Computed values

crystal; space group; system; theory; remark; result; experimental value
MAX-phase Ti2GaN (0001) on a cubic BP (110) substrate; -; -; r2SCAN+rVV10 with HSE06 band edges; this method failed a lab check: a barrier's change between two metals on one substrate; "electron barrier 1.13 eV; hole barrier 0.82 eV"; -
Sr3SnSe4; Pmm2; at 300 K; r2SCAN+rVV10; -; "cubic forces at classical thermal displacements percent of harmonic 22; four phonon percent of heat carrying phonons scattering 17; tunnelling percent of conductivity 9"; -
(301) BiRuO4 surface; C2/c; terminated by BiRuO4 over BiRuO4, from the bulk band edges; r²SCAN; -; surface ionization energy 6.04 eV; -
(100) SrCa3Cu surface; P21/m; terminated by Sr over Ca; r²SCAN; -; outer atoms move out from slab middle (Sr) -0.35 Å; -
HfMnSi2; Pbam; -; r²SCAN; -; volume 14.4 Å³/atom; -
tetragonal CsAuBr3 perovskite; -; T = 300 K; r2SCAN+rVV10; -; "frequency below which heat is carried in 100 nm grains (50%) 27 cm-1; frequency below which heat is carried in 100 nm grains (90%) 148 cm-1"; -
Mn2OsSi; F-43m; -; HISS; not the ground state; lowest optical phonon at the zone centre (negative if imaginary) 163.0 cm⁻¹; -
C14H28Co3N6O20P4; P-1; -; r2SCAN+rVV10; -; "energy above hull 176 meV/atom; cohesive energy 4.67 eV/atom; density 2.21 g/cm³"; -
La3BiO6; Cmcm; -; r²SCAN; -; "shear modulus 37 GPa; Young's modulus 96 GPa"; -
NaLuO2; P63/mmc; -; r²SCAN; -; volume 13.3 Å³/atom; -
CuAu-ordered Ga2SbAs; P-4m2; Sb vacancy defect; r2SCAN+rVV10 with HSE06 band edges; further charges may be stable; "transition level above valence band (+1/-1) 0.03 eV; transition level below conduction band (+1/-1) 0.64 eV"; -
InGaZnO4 glass; -; Ir_{In} defect; HSE; "this method missed its lab check; a learned potential made the glass; often inside a band"; standard deviation over sites of the vertical level above valence band (charge +1 to 0) 0.26 eV; -
MnPd8Te2; C2/m; -; r²SCAN; -; "elastic constant (C44) 53.9 GPa; elastic constant (C55) 23.5 GPa; elastic constant (C66) 38.4 GPa; elastic constant (C15) -2.0 GPa; elastic constant (C25) 3.1 GPa; elastic constant (C35) 16.7 GPa"; -
ErPt2Si2; P4/nmm; -; r²SCAN; 4f levels left out; calculated band gap 0.00 eV; -
Ta2CoNi3; R-3m; -; r²SCAN; -; calculated band gap 0.00 eV; -
Sr2Ni2Ge2N; C2/m; -; r²SCAN; -; "elastic constant (C44) 29.0 GPa; elastic constant (C55) 30.1 GPa; elastic constant (C66) 35.1 GPa; elastic constant (C15) -11.2 GPa; elastic constant (C25) 11.3 GPa; elastic constant (C35) -10.3 GPa"; -
Rb3(B12H12)Br; R-3m; holes; HSE06+SOC; -; "Seebeck coefficient at 600 K (doping 1e+18 per cm³) 765 μV/K; Seebeck coefficient at 600 K (doping 1e+19 per cm³) 567 μV/K; Seebeck coefficient at 600 K (doping 1e+20 per cm³) 368 μV/K; Seebeck coefficient at 600 K (doping 1e+21 per cm³) 169 μV/K"; -
Cs2TiGe3O9; P63/m; -; HSE; -; formation energy -2.10 eV/atom; -
Cu3GeSe2S2; Fmm2; -; r²SCAN; -; "mean Bader basin volume (Cu) 13.9 Å³; mean Bader basin volume (Ge) 14.9 Å³; mean Bader basin volume (Se) 26.3 Å³; mean Bader basin volume (S) 23.2 Å³"; -
CaScNi2P2; P-3m1; -; r²SCAN; -; "mean Bader charge (Ca) 1.41 e; mean Bader charge (Sc) 1.68 e; mean Bader charge (Ni) -0.37 e; mean Bader charge (P) -1.18 e"; -
Mg3AlSb3; Pnma; -; HSE; -; calculated band gap 0.22 eV; -
orthorhombic InS; Pnnm; -; HSEsol; -; formation energy -0.64 eV/atom; formation enthalpy -138.1 kJ/mol (298.15 K)
o-lithium manganese(III) oxide; -; -; r²SCAN; -; "Neel temperature 220 K; mean field temperature 436 K; Curie Weiss temperature -478 K; magnon bandwidth 62 meV"; Néel temperature 261.5 K (by neutron diffraction, on a powder)
ullmannite-type BiIrSe; -; -; HSE; -; calculated band gap 1.18 eV; -
Pd2PuO6; P-31m; -; r2SCAN shifted to the HSE06 gap; -; "refractive index at long wavelengths 2.79; electronic permittivity 7.77; refractive index at 589 nm 3.07; birefringence at long wavelengths 0.010; birefringence at 589 nm 0.036; Abbe number 6.4"; -
WMoSeS3; P-6m2; -; r2SCAN and r2SCAN+rVV10; signs depend on the cell's orientation; electrons' part of the Pockels coefficient (r22) 0.27 pm/V; -
Rb2Ba3Cu2Sb2S10; C2/m; -; r2SCAN+rVV10; -; "shear modulus 17.1 GPa; Young's modulus 44.2 GPa; Poisson ratio 0.29; density 4.36 g/cm³; hydrostatic bulk modulus 34.7 GPa; universal anisotropy index 0.19"; -
SbAsS3; Pnma; -; HSE06+D3; -; volume 21.6 Å³/atom; -
Ni2ZnB; C2/m; -; r²SCAN; -; "unscreened plasma energy of free electrons 4.75 eV; least unscreened plasma energy over polarisations 3.21 eV; lowest plasmon 14.30 eV; plasmonic quality −ε1/ε2 at 633 nm 0.01; sunlight absorbed by an opaque piece 42 %; daylight through a 10 nm film 30 %"; -
CaYMn2O6; Pmc21; -; r2SCAN+U; -; "magnetisation 0.75 T; spin polarisation at Fermi level 100 %"; -
Ti4Nb3Al; P4/mmm; -; r²SCAN; -; "log moment slope with log volume 4.26; hydrostatic bulk modulus 120 GPa"; -
LuScSi; I4/mmm; -; GGA-PBEsol; -; formation energy -0.65 eV/atom; -